We ran PBE on TiSiO4 [P-6m2] (+1% uniaxial strain along [11-20]) and found that its strain energy E_s is 0.465 meV per atom and its tension-positive uniaxial stress is 0.772 GPa. When Li2MgO2 [Pbcn] is calculated with r2SCAN, the computed smallest direct gap is 4.85 eV. When cubic SrF2 [Fm-3m] (at a pressure of 15 GPa) is calculated with SCAN, the electron band mass is 0.52 mₑ. We ran r2SCAN+rVV10 on ZrMo3 [Pm-3n] and found that its enthalpy of formation is 0.26 eV per atom. When SnSe doped to 10^19 cm⁻³ with copper and grown at 500 °C with the anion chemical potential a fraction 0.5 of the way from the anion-poor to the anion-rich limit is calculated with VASP (PBEsol) (remark: in holes, at the solubility limit), the log10 of the doping limit in cm⁻³ is 19.03. We ran PBEsol+DMFT at 600 K with a fixed double counting on RbCaFe4As4 [P4/mmm] (double counting: fixed, kelvin: 600) and found that its magnetic-ion PDOS normalized to the total DOS at the poorer DMFT gap edge (0 when the gap is absent or determined by a wide band) is 0.0 %. When Li2ZrCl6 [P-31m] is calculated with r2SCAN, of the electrons alone, at long wavelengths, the birefringence magnitude is 0.021 and the refractive index n is 1.861. When Ca3PN [R-3] is calculated with optB88-vdW, the computed smallest direct gap is 1.13 eV. Experimentally, unstrained RuO2 (P42/mnm) has a volume of 10.45 Å³/atom (diffraction). We ran PBE on rutile RuO2 (uniaxially strained by +1% along [110]) and found that its atomic volume is 10.7 Å³/atom. When Li2GeF6 (P321) is measured, the volume is 10.48 Å³/atom (diffraction). We ran PBE on trirutile Li2GeF6 and found that its atomic volume is 10.8 Å³/atom. When Be2P2O7 [C2/m] is calculated with HSE06, the computed bandgap is 8.04 eV. We ran r2SCAN+rVV10 on UNiSbN [P4/nmm] and found that its enthalpy of formation is -0.97 eV per atom. We ran r2SCAN on BaMg3TiN4 [I41/a] and found that its enthalpy of formation is -1.23 eV per atom. When Li10Co2O7 [I-4m2] is calculated with r2SCAN, the density is 3.00 g cm⁻³, the decomposition energy ΔE_d (compound minus competing phases) is 63 meV per atom and the cohesive energy E_c is 4.16 eV per atom. Experimentally, CaCd2P2 (P-3m1) has a band gap of 1.58 eV (powder, photoluminescence). We ran HSE06 on CaCd2P2 [P-3m1] and found that its computed bandgap is 1.60 eV. We ran r2SCAN on KTa(BO3)2 [R-3c] and found that its density is 4.46 g cm⁻³, its decomposition energy ΔE_d (compound minus competing phases) is 11 meV per atom and its cohesive energy E_c is 6.59 eV per atom. We ran r2SCAN+U on Li4Mo5O10 [C2] and found that its max. atomic moment is 1.69 Bohr magnetons, its saturation magnetic polarisation J_s is 0.11 T and its ferromagnetic stabilization energy relative to the lowest competing magnetic order is -154 meV per magnetic atom. When Tl2Te2Br [Immm] is calculated with r2SCAN+rVV10, the atomic volume is 33.8 Å³/atom. When NaCu3Se2 [C2/m] is calculated with r2SCAN, the atomic volume is 18.2 Å³/atom. As measured, In (I4/mmm) has a plasma energy of 10.9 eV (unrestricted Drude plus two-Lorentz fit). We ran PBE+D3 on body-centered tetragonal In and found that its N(E) within ~0.2 eV of E_F is 0.457 states/eV per atom, its average electron speed at the Fermi level is 14.71 10⁵ m/s, its ħω_p (directional average) is 10.39 eV, its free-carrier plasma energy in the ab plane is 10.54 eV, its c-axis unscreened plasma energy is 10.09 eV and its (ρλ)_avg over directions is 7.239 10⁻¹⁶ Ω m². In experiments on NaFeO2 (Pna21), the volume is 13.60 Å³/atom (diffraction). When NaFeO2 [P6_3mc] is calculated with r2SCAN+U, the atomic volume is 10.7 Å³/atom. When B2 MgY [Pm-3m] is calculated with PBE, the N(E) within ~0.2 eV of E_F is 1.258 states/eV per atom, the average electron speed at the Fermi level is 3.050 10⁵ m/s, the ħω_p (directional average) is 3.828 eV and the (ρλ)_avg over directions is 11.08 10⁻¹⁶ Ω m². We ran PBE on CsAg [P-43m] and found that its density is 3.92 g cm⁻³ and its cohesive energy E_c is 1.50 eV per atom. We ran r2SCAN+rVV10 on KInSn2S6 [C2/m] and found that its energy liberated on incorporation of O2 is 4.42 eV per molecule and its first-step gravimetric O2 capacity is 5.5 %. We ran PBE on Ni6Ga2Si [P-62m] and found that its density is 8.23 g cm⁻³, its cohesive energy E_c is 4.65 eV per atom and its N(E_F) is 0.64 per eV per atom. When KNbSe3 [P2_1] is calculated with r2SCAN, the density is 4.32 g cm⁻³, the decomposition energy ΔE_d (compound minus competing phases) is 21 meV per atom, the cohesive energy E_c is 4.07 eV per atom and the N(E_F) is 0.05 per eV per atom. We ran HSE06 on CuGaBr4 [P-42c] and found that its net magnetic moment μ is 0.00 μ_B/atom. When Zr6Os7Si5 [Pmm2] is calculated with PBE, the net magnetic moment μ is 0.00 μ_B/atom. We ran r2SCAN+rVV10 on Fr4TlIBr4 [R3m] and found that its enthalpy of formation is -1.71 eV per atom. Measurements on BaSnO3 (Pm-3m) find a band gap of 3.1 eV (perovskite). We ran HSE06@PBE on cubic BaSnO3 and found that its computed bandgap is 2.58 eV. When CsNa2BO3 [Pmmn] is calculated with r2SCAN, the net magnetic moment μ is 0.00 μ_B/atom. We ran LDA on ZrVC2 [P4/mmm] and found that its computed bandgap is 0.00 eV.